* Rb1 Rh2 Sb2 [I4/mmm]: r2SCAN+rVV10, harmonic, at constant volume harmonic heat capacity at 298 K by r2SCAN 119.0 J/(mol K)
* La2ScP3 [P-3m1]: r2SCAN meta-GGA distance to the convex hull 64 meV atom⁻¹, cohesive energy 5.39 eV/atom, DOS at the Fermi level 0.06 per eV per atom, bare electronic specific heat coefficient γ 0.90 mJ/(mol K²), crystal density 4.65 g/cm³
* Cr1 In2 O3 [P-3]: PET-OMat, harmonic, on a structure that the potential relaxed and DFT didn't upper-to-lower edge frequency ratio of the lowest phonon band gap (machine-learning potential, 1 if no gap) 1.03, vibrational zero-point energy calculated with a machine learning force field 56.4 meV atom⁻¹, vibrational entropy at 298 K from a machine-learning potential 150.0 J/(mol K)
* Ru5 V2 W1 [Pbam]: r2SCAN meta-GGA distance to the convex hull 60 meV atom⁻¹, cohesive energy 6.25 eV/atom, DOS at the Fermi level 0.46 per eV per atom, bare electronic specific heat coefficient γ 8.64 mJ/(mol K²), crystal density 11.72 g/cm³, DFT+SOC formation energy -0.145 eV/atom
* Co1 Mo3 [Immm], uniaxial strain ∥ [001]: -0.5%: PBEsol+DMFT electronic specific heat coefficient 23.864 mJ/(mol K²)
* Bi2 Ca2 Cu3 O10 Sr2 [I4/mmm]: r2SCAN+U distance to the convex hull 92 meV atom⁻¹, DOS at the Fermi level 0.11 per eV per atom, bare electronic specific heat coefficient γ 4.9 mJ/(mol K²), crystal density 6.41 g/cm³, DFT+SOC formation energy -1.877 eV/atom; vs experiment: density = 6500 kg/m³ (Bi2223)
* Gd3AlCrS7 [P1]: r2SCAN meta-GGA isochoric heat capacity C<sub>V</sub> at T = 50 K 72 J/(mol K), isochoric heat capacity C<sub>V</sub> at T = 100 K 162 J/(mol K), isochoric heat capacity C<sub>V</sub> at T = 200 K 244 J/(mol K), isochoric heat capacity C<sub>V</sub> at T = 298 K 271 J/(mol K), isochoric heat capacity C<sub>V</sub> at T = 600 K 292 J/(mol K), isochoric heat capacity C<sub>V</sub> at T = 1000 K 296 J/(mol K)
* Pt1 Ta2 V1 [P4/mmm]: PBEsol+DMFT electronic specific heat coefficient 10.112 mJ/(mol K²)
* AgCuIn2Se4 [I-4]: r2SCAN+rVV10 vib. entropy (50 K) 63.2 J/(mol K), vib. entropy (100 K) 143.2 J/(mol K), vib. entropy (200 K) 259.2 J/(mol K), vib. entropy (298 K) 333.6 J/(mol K), vib. entropy (600 K) 470.4 J/(mol K), vib. entropy (1000 K) 572.0 J/(mol K)
* Cs2 O12 Ta3 U1 [R-3m]: r2SCAN meta-GGA distance to the convex hull 44 meV atom⁻¹, cohesive energy 6.52 eV/atom, DOS at the Fermi level 0.37 per eV per atom, bare electronic specific heat coefficient γ 15.8 mJ/(mol K²), crystal density 6.78 g/cm³, DFT+SOC formation energy -2.941 eV/atom
* Cr2 Dy1 Si2 [I4/mmm]: r2SCAN meta-GGA distance to the convex hull 0.0 meV atom⁻¹, DOS at the Fermi level 0.42 per eV per atom, bare electronic specific heat coefficient γ 4.95 mJ/(mol K²), crystal density 6.36 g/cm³, total magnetic moment without the 4f contribution 0.00 μB per formula unit
* La1 Pd2 Sn3 [Pbcm]: r2SCAN meta-GGA distance to the convex hull 7 meV atom⁻¹, cohesive energy 4.39 eV/atom, DOS at the Fermi level 0.37 per eV per atom, bare electronic specific heat coefficient γ 5.28 mJ/(mol K²), crystal density 8.54 g/cm³, DFT+SOC formation energy -0.736 eV/atom
* In1 N5 W2 [Pbam]: PET-MAD, harmonic, on a structure that the potential relaxed and DFT didn't upper-to-lower edge frequency ratio of the lowest phonon band gap (machine-learning potential, 1 if no gap) 1.11, vibrational zero-point energy calculated with a machine learning force field 71.5 meV atom⁻¹, vibrational entropy at 298 K from a machine-learning potential 170.4 J/(mol K)
* Al5 Cr1 [P6<sub>3</sub>22]: PET-OMAD-S (machine-learned potential) S_298.15 136.98 J/(mol K)
* Ba2MgPd4Sn3 [P-4m2]: r2SCAN meta-GGA distance to the convex hull 41 meV atom⁻¹, cohesive energy 3.93 eV/atom, DOS at the Fermi level 0.60 per eV per atom, bare electronic specific heat coefficient γ 14.1 mJ/(mol K²), crystal density 7.39 g/cm³, DFT+SOC formation energy -0.725 eV/atom
* bixbyite In2O3 [Ia-3]: r2SCAN meta-GGA 300 K volume 13.23 Å³/atom, theoretical density at a temperature of 300 K 6.97 g/cm³, static bulk modulus 169 GPa, B(0 K) 165 GPa, B(300 K) 163 GPa, isobaric heat capacity at 300 K 100.5 J/(mol K); vs experiment: volume = 12.94 Å³/atom (diffraction), density = 7.117 g/cm³ (cubic), bulk modulus = 184 GPa (powder, synchrotron XRD in diamond anvil cell at room temperature), heat capacity = 92 J/(mol K) (298.15 K)
* Hf5 Rh4 Ru1 [P4/mmm]: r2SCAN meta-GGA distance to the convex hull 58 meV atom⁻¹, cohesive energy 6.86 eV/atom, DOS at the Fermi level 0.78 per eV per atom, bare electronic specific heat coefficient γ 18.4 mJ/(mol K²), crystal density 13.61 g/cm³, DFT+SOC formation energy -0.879 eV/atom
* La1 Sn2 Zn2 [I4/mmm]: r2SCAN meta-GGA distance to the convex hull 102 meV atom⁻¹, cohesive energy 3.07 eV/atom, DOS at the Fermi level 0.45 per eV per atom, bare electronic specific heat coefficient γ 5.35 mJ/(mol K²), crystal density 7.05 g/cm³, DFT+SOC formation energy -0.390 eV/atom
* Ni5 Re1 [Cmmm]: PBEsol+DMFT electronic specific heat coefficient 15.702 mJ/(mol K²)
* ZrRu2Si [Fm-3m]: r2SCAN meta-GGA lowest optical phonon frequency at Γ (imaginary shown as negative) 218.4 cm-1, average linear thermal expansion coefficient at 300 K 6.957 ppm/°C, mode-averaged Grüneisen parameter at T = 300 K 1.936, isobaric heat capacity at 300 K 92.04 J/(mol K), S_298.15 106.20 J/(mol K)
* C1 N4 V1 Zr4 [I4mm], (110) facet, t<sub>film</sub> = 4.5 Å: PBEsol+DMFT electronic specific heat coefficient 29.14 mJ/(mol K²)
* Ge4 Ni2 Ta1 Zr1 [P4mm]: PBEsol+DMFT electronic specific heat coefficient 20.624 mJ/(mol K²)
* Al3 Cu1 Pt4 Sr2 [P-4m2]: r2SCAN meta-GGA distance to the convex hull 34 meV atom⁻¹, cohesive energy 5.03 eV/atom, DOS at the Fermi level 0.40 per eV per atom, bare electronic specific heat coefficient γ 9.4 mJ/(mol K²), crystal density 9.43 g/cm³, DFT+SOC formation energy -0.899 eV/atom
* Co1 Cu1 Y2 [Amm2]: r2SCAN meta-GGA distance to the convex hull 54 meV atom⁻¹, cohesive energy 4.34 eV/atom, DOS at the Fermi level 0.70 per eV per atom, bare electronic specific heat coefficient γ 6.60 mJ/(mol K²), crystal density 5.94 g/cm³
* Hf2Ir2CoNiAl2 [P-4m2], -1% uniaxial strain along [100]: PBEsol+DMFT electronic specific heat coefficient 22.144 mJ/(mol K²)
* Sn3Te [P4/mmm]: r2SCAN+rVV10 distance to the convex hull 67 meV atom⁻¹, cohesive energy 3.30 eV/atom, DOS at the Fermi level 0.37 per eV per atom, bare electronic specific heat coefficient γ 3.52 mJ/(mol K²), crystal density 6.81 g/cm³, DFT+SOC formation energy -0.068 eV/atom
* CoPdNi4 [P3m1]: PBEsol+DMFT electronic specific heat coefficient 112.62 mJ/(mol K²)
* Na2 O7 Os2 [Imma]: r2SCAN meta-GGA distance to the convex hull 0.0 meV atom⁻¹, cohesive energy 4.88 eV/atom, DOS at the Fermi level 0.21 per eV per atom, bare electronic specific heat coefficient γ 5.5 mJ/(mol K²), crystal density 6.66 g/cm³, DFT+SOC formation energy -1.405 eV/atom
* Ni6 Sb1 Si1 [P4/mmm]: r2SCAN meta-GGA distance to the convex hull 32 meV atom⁻¹, cohesive energy 4.64 eV/atom, DOS at the Fermi level 0.45 per eV per atom, bare electronic specific heat coefficient γ 8.56 mJ/(mol K²), crystal density 9.07 g/cm³, DFT+SOC formation energy -0.248 eV/atom
* Y5Sn2Bi2 [Cmce]: r2SCAN+rVV10 distance to the convex hull 7 meV atom⁻¹, cohesive energy 4.75 eV/atom, DOS at the Fermi level 0.60 per eV per atom, bare electronic specific heat coefficient γ 12.69 mJ/(mol K²), crystal density 7.01 g/cm³, DFT+SOC formation energy -0.991 eV/atom
* Bi1 In3 La12 [P4/mmm]: r2SCAN meta-GGA distance to the convex hull 26 meV atom⁻¹, cohesive energy 3.98 eV/atom, DOS at the Fermi level 1.24 per eV per atom, bare electronic specific heat coefficient γ 46.7 mJ/(mol K²), crystal density 7.03 g/cm³, DFT+SOC formation energy -0.435 eV/atom
* Mg2ZrCu9 [R-3m]: r2SCAN meta-GGA distance to the convex hull 27 meV atom⁻¹, cohesive energy 3.78 eV/atom, DOS at the Fermi level 0.53 per eV per atom, bare electronic specific heat coefficient γ 15.0 mJ/(mol K²), crystal density 7.16 g/cm³